DFT results

Ba2Sr2NiCu4Ga (P21/m) by a learned potential, on a structure that the potential relaxed and DFT didn't → V_MLIP (MLIP-relaxed geometry, not DFT-relaxed) 26.76 Å³ per atom, MLIP formation energy (MLIP-relaxed structure, no DFT relaxation) -0.085 eV atom⁻¹, ML-potential decomposition energy (negative if stable, structure relaxed by the potential and not by DFT) 65 meV atom⁻¹
MgTe3 (Im-3m) by a learned potential, on a structure that the potential relaxed and DFT didn't → V_MLIP (MLIP-relaxed geometry, not DFT-relaxed) 28.89 Å³ per atom, MLIP formation energy (MLIP-relaxed structure, no DFT relaxation) -0.404 eV atom⁻¹, ML-potential decomposition energy (negative if stable, structure relaxed by the potential and not by DFT) 162 meV atom⁻¹
KTaTe3 (Pnma) by a learned potential, on a structure that the potential relaxed and DFT didn't → V_MLIP (MLIP-relaxed geometry, not DFT-relaxed) 31.17 Å³ per atom, MLIP formation energy (MLIP-relaxed structure, no DFT relaxation) -0.632 eV atom⁻¹, ML-potential decomposition energy (negative if stable, structure relaxed by the potential and not by DFT) 51 meV atom⁻¹ [experimental value: KTaTe3 (P21/c): volume = 33.06 Å³/atom (293 K, diffraction)]